First-principles data

rhombohedral NiLaO$_{3}$ / PBEsol+DMFT / electronic specific heat coefficient: 10.565 mJ/(mol K²) [expt.: Sommerfeld coefficient 11.7 mJ/(mol K²) (on a single crystal)]
intermetallic Rh$_{2}$Pt$_{5}$ (C2/m, no. 12) / PBEsol+DMFT / electronic specific heat coefficient: 39.816 mJ/(mol K²)
Sr$_{2}$NiCuSb$_{2}$ (strontium nickel copper antimonide) (P-6m2, no. 187), (0001) biaxial strain, ε = +2.4% / PBEsol+DMFT / electronic specific heat coefficient: 32.682 mJ/(mol K²)
(0 0 1)-oriented intermetallic CoPt surface (P4/nmm, no. 129), 14.4 Å thick / PBEsol+DMFT / electronic specific heat coefficient: 53.14 mJ/(mol K²)